NiFe2TcO6 in R3 was studied in r²SCAN+U, where its calculated E<sub>g</sub>^dir equals 1.44 eV.
Within HSE06, CaCdO<sub>2</sub> in P4/mmm is found to have a calculated E<sub>g</sub>^dir of 2.79 eV. Experimentally, Cd0.5Ca0.5O (alloy, Fm-3m) has an optical gap of 2.83 eV.
Sr2AuBi in Fm-3m was studied in HSE06, where its calculated E<sub>g</sub>^dir equals 0.65 eV.
Within r²SCAN, CsSrAsO<sub>4</sub> in P2<sub>1</sub>/m is found to have a calculated E<sub>g</sub>^dir of 4.71 eV.
PbHfO<sub>3</sub> (lead hafnate) in Ima2 was studied in HSE06, where its calculated E<sub>g</sub>^dir equals 3.90 eV. Experimentally, PbHfO3 (perovskite, Pbam) has a band gap of 3.4 eV (optical measurement).
Ca<sub>3</sub>Bi<sub>6</sub>Te<sub>2</sub>Cl<sub>8</sub> in C2/m was studied in HSE06, where its calculated E<sub>g</sub>^dir equals 1.75 eV.
Within HSE06, LiCuZrI<sub>6</sub> in P3 is found to have a calculated E<sub>g</sub>^dir of 2.35 eV.
TlSbS<sub>2</sub> (thallium antimony sulfide) in C2/c was studied in PBE, where its calculated E<sub>g</sub>^dir equals 1.28 eV. When TlSbS2 (P-1) is measured, the smallest direct gap is 1.69 eV (300 K, reflectivity).